Task: estimate the r2SCAN meta-GGA result for Cu2MnGe (P4/mmm).
Answer: magnitude of the Mn quadrupole coupling constant 14.9 MHz, frequency of the uppermost Mn NQR line 4.48 MHz, Vzz(Ge) 7.41 ×10²¹ V/m², η of the EFG at Ge 0.00, magnitude of the Ge quadrupole coupling constant 35.1 MHz and frequency of the uppermost Ge NQR line 5.85 MHz

Task: estimate the r2SCAN meta-GGA result for wurtzite ZnO (-1% uniaxial deformation along [1-100]).
Answer: average strain perpendicular to the loading direction 0.368 %

Task: estimate the r2SCAN meta-GGA result for VNb4Ge3 (I4/mcm, No. 140).
Answer: bulk modulus 184 GPa

Q: What does HSE06 hybrid DFT give for HfZrTi2As2 (Cmcm)?
A: The density of states N(E) averaged over approximately EF ± 0.4 eV is 0.409 states/eV per atom.

Q: What does r2SCAN+D3(BJ)-ATM give for TaHf3N4 (Pmm2, No. 25) (+1.5% uniaxial deformation along [100])?
A: The atomic volume is 11.4 Å³ per atom.

Q: What does r2SCAN meta-GGA give for Al2MgSr8 (Immm, No. 71)?
A: The average Bader volume per Sr atom is 29.4 Å^3, the average Bader volume per Mg atom is 72.3 Å^3 and the average Bader volume per Al atom is 71.5 Å^3.

Q: What does vdW-DF3-opt2 give for Zn3SnSSe3 (Pmm2, No. 25)?
A: The atomic volume is 25.0 Å³ per atom.

Task: estimate the HSE06 with spin–orbit coupling result for cubic NiP2 (Pa-3, No. 205).
Answer: intrinsic carrier concentration at 300 K 3.6e+19 cm^-3, intrinsic carrier concentration at 600 K 9.3e+19 cm^-3 and intrinsic carrier concentration at 900 K 1.8e+20 cm^-3

Task: estimate the r2SCAN with spin–orbit coupling result for Ca2LaNi6Pt3 (R-3m).
Answer: magnetic anisotropy constant K 1.17 MJ/m³ and spin-only saturation magnetization μ₀M_s 0.15 T

Q: What does r2SCAN meta-GGA give for NiLaO3 (P-62c, No. 190)?
A: The density is 7.11 g/cm3, the E_compound − E_competing phases is 50 meV atom⁻¹, the crystal binding energy relative to isolated atoms is 5.86 eV/atom and the Fermi-level density of states is 0.06 per eV per atom.
In the lab, NiLaO3 (perovskite, R-3c) shows a density of 7.212 g/cm³ (from unit-cell volume).

Task: estimate the r2SCAN shifted to the HSE06 gap result for TiPu3Rb2O12 (R-3m, No. 166).
Answer: ordinary refractive index at 589 nm 2.77 and refractive index along the c axis at 589 nm 2.30

Task: estimate the r2SCAN meta-GGA result for CrTh2N3 (Immm).
Answer: atomic volume 14.6 Å³ per atom

Task: estimate the r2SCAN meta-GGA result for Zn2Co3Ge (C2/m, No. 12).
Answer: elastic constant C44 84.4 GPa, elastic constant C55 71.9 GPa, elastic constant C66 103 GPa, elastic constant C15 42.6 GPa, elastic constant C25 -26.2 GPa and elastic constant C35 -0.8 GPa

Task: estimate the r2SCAN meta-GGA result for a (10-10)-oriented surface of BeNaAs (P63/mmc, No. 194) (outermost layer Be (out of BeAs), subsurface As (out of BeAs) and 2 Na, from the bulk band edges).
Answer: E_vac − E_VBM 3.22 eV

Q: What does r2SCAN meta-GGA give for MgY2Ge2 (P4/mbm, No. 127)?
A: The average Bader volume per Y atom is 17.4 Å^3, the average Bader volume per Mg atom is 13.2 Å^3 and the average Bader volume per Ge atom is 32.0 Å^3.

Q: What does r2SCAN+D3(BJ) give for a nanosheet of NiMg2Br6 (C2/m, No. 12) (1-layer)?
A: The E_vac − E_VBM is 7.03 eV.

Q: What does r2SCAN meta-GGA give for WPr2N4 (Fddd, No. 70) (remark: 4f levels left out)?
A: The hull distance is 26 meV atom⁻¹, the density is 7.40 g/cm3 and the formation enthalpy with spin-orbit coupling is -1.301 eV/atom.

Q: What does GGA-PBEsol give for Al2Se3 (Pna21, No. 33) (+0.8% uniaxial deformation along [100])?
A: The atomic volume is 21.6 Å³ per atom.
Experiment gives unstrained Al2Se3 (Cc) a volume of 24.63 Å³/atom (diffraction).

Task: estimate the HSE06 hybrid DFT result for Cu4CoNb (F-43m, No. 216).
Answer: softest optical mode frequency at q = 0 (negative if unstable) 63.50 cm^-1

Task: estimate the HSE06 hybrid DFT result for the Al_Hf–F_O pair in HfO2 (Pca21, No. 29).
Answer: metastable (1−/0) defect level above the top of the valence band 5.74 eV, metastable (1−/0) defect level below the bottom of the conduction band 0.35 eV, metastable (2−/1−) defect level above the top of the valence band 5.42 eV and metastable (2−/1−) defect level below the bottom of the conduction band 0.67 eV

Q: What does HSE06+D3(BJ) give for C12H16NiO2S8 (P-1, No. 2)?
A: The me* is 2.12 m_e.

Q: What does r2SCAN meta-GGA give for ThPuO4 (R-3m)?
A: The Nv at 300 K is 7.3e+20 cm^-3, the spacing between the uppermost valence band and the next one of like spin is 0.05 eV and the absolute VBM↑–VBM↓ separation is 1.23 eV.

Q: What does GGA-PBEsol give for Ni6PdIr2Pt3 (Pmm2, No. 25)?
A: The net magnetic moment μ is 0.38 μB per atom.

Q: What does r2SCAN meta-GGA give for GaInPtCa (C2/m, No. 12)?
A: The N_3d(EF) of Ca in states/(eV·Ca atom) is 0.30, the N_5d(EF) of Pt in states/(eV·Pt atom) is 0.19, the N_5s(EF) of In in states/(eV·In atom) is 0.054, the N_5p(EF) of In in states/(eV·In atom) is 0.41, the N_4s(EF) of Ga in states/(eV·Ga atom) is 0.049 and the N_4p(EF) of Ga in states/(eV·Ga atom) is 0.42.